First-principles data

rhombohedral Ba-Pt-Cu compound BaPtCu₂ (R3m, No. 160) | r²SCAN | states at the Fermi level: 0.46 per eV per atom
orthorhombic Hf-Cu-Zn compound HfCu₆Zn₅ (Cmmm, No. 65) | r²SCAN | states at the Fermi level: 0.25 per eV per atom
monoclinic chromium vanadium sulfide CrVS₃ (P2₁/m, No. 11) | r²SCAN | quadrupole coupling size (V): 3.28 MHz | highest NQR line (V): 0.672 MHz
rhombohedral ordered Bi₂Te₂.₅S₀.₅ (R-3m, No. 166), temperature: 300, bands: hse06, carriers: electrons, doping: 19 | AMSET without the carriers' screening of phonons (r²SCAN's bands fitted to HSE06's, with spin-orbit coupling) | mobility of electrons at 300 K by AMSET: 185 cm²/(V s) | mobility of electrons at 300 K by AMSET along the second-best axis: 267 cm²/(V s) | share of polar phonons in the pure crystal's scattering of electrons at 300 K: 93 % | rate at which polar phonons scatter electrons in the pure crystal at 300 K: 39.8 per ps | mobility with 10¹⁹ electrons per cm³ at 300 K by AMSET: 148 cm²/(V s) | conductivity with 10¹⁹ electrons per cm³ at 300 K by AMSET: 238 S/cm
ZrS2 (P21/m) | r²SCAN shifted to the HSE06 gap | refractive index at long wavelengths: 2.99 | electronic permittivity: 8.96 | refractive index at 589 nm: 3.51 | birefringence at long wavelengths: 0.231 | birefringence at 589 nm: 0.527 | onset of direct absorption at 1 per μm: 2.21 eV [expt.: ZrS2 (CdI2 type, P-3m1): electronic permittivity = 9.23 (in the basal plane, 298 K, infrared reflectance); ZrS2 (P-3m1): refractive index = 3.14 (in the basal plane)]
orthorhombic ordered Ga₀.₆In₀.₄As₀.₈Sb₀.₂ (Imm2, No. 44) | LDA (remark: doubtful: it includes the strain energy of another functional's geometry) | formation energy: -0.20 eV/atom
triclinic copper mercury nickel fluoride CuHg₂NiF₈ (P-1, No. 2) | r²SCAN+U | quadrupole coupling size (Ni): 16.9 MHz | highest NQR line (Ni): 9.58 MHz
hexagonal Sc-Mg-Al compound Sc₂Mg₃Al₃ (P-6m2, No. 187) | r²SCAN | interband ε2 (3 eV): 13 | interband ε2 (5 eV): 7.1
a-Ta₂O₅-TiO₂-Nb₂O₅ (molar ratio 40.9:54:5.1) | r²SCAN+rVV10 (remark: a learned potential made the glass; this method failed its lab check; its conductivities tend to be low) | Allen-Feldman thermal conductivity (600 K): 0.926 W/(m K)
hexagonal Y-Ni-Al compound YNi₃Al₂ (P6/mmm, No. 191) | r²SCAN | nearest neighbours (Ni–Al): 2.40 Å | nearest neighbours (Y–Al): 3.00 Å
wurtzite ZnO (P63mc) | rVV10 | isotropic shear modulus: 40.3 GPa | isotropic Young's modulus: 110 GPa | isotropic Poisson's ratio: 0.361 | elastic constant C11: 188 GPa | elastic constant C12: 110 GPa | elastic constant C13: 94.7 GPa [expt.: shear modulus = 47 GPa, Young's modulus = 120 GPa (303 K), Poisson's ratio = 0.36 (polycrystal, 298 K), C11 = 209.7 GPa (single crystal, 300 K), C12 = 121.1 GPa (zincite, single crystal, 298 K), C13 = 104 GPa (zincite, single crystal, 298 K)]
tetragonal strontium zinc fluoride SrZnF₄ (I4₁/a, No. 88), (101)-oriented surface, top layer SrF, then F | r²SCAN | surface energy: 0.71 J/m2